What is the first ionisation energy of arsenic (As)? It is 9.79 eV.

The measured first ionisation energy of iron (Fe) is 7.90 eV.